Computed values

O2 Pb1 Rb2 (space group P-1) was studied in G0W0 from r2SCAN, where its calculated band gap by G0W0 equals 3.49 eV.
Within G0W0 from r2SCAN, Al3 Cs1 Sb2 Te2 (space group I-4m2) is found to have a calculated band gap by G0W0 of 2.25 eV.
Al1 Cd1 Sb1 Te1 (space group Pmn21) (against: water) was studied in G0W0 from r2SCAN, where its calculated band gap by G0W0 equals 1.93 eV.
Within G0W0 from r2SCAN, K2 N2 O5 (space group P-1) is found to have a calculated band gap by G0W0 of 7.26 eV.
Experimentally, Ca2MgSi2O7 (P-421m) has an optical gap of 7.0 eV (roughly, between 10 K and room temperature, from the excitation spectra of Eu²⁺). Within G0W0 from r2SCAN, åkermanite (Ca2MgSi2O7) is found to have a calculated band gap by G0W0 of 7.75 eV.
Within G0W0 from r2SCAN, As1 Cl2 Pr3 S5 (space group Cc) (remark: 4f levels left out) is found to have a calculated band gap by G0W0 of 3.61 eV.